1. BaCuO5Tm2 (Pnma): BLYP lattice constant a 12.230 Å, lattice constant b 5.705 Å, lattice constant c 7.277 Å [experiment: a = 12.101, b = 5.628, c = 7.079 Å (diffraction, on the paper's own axes)]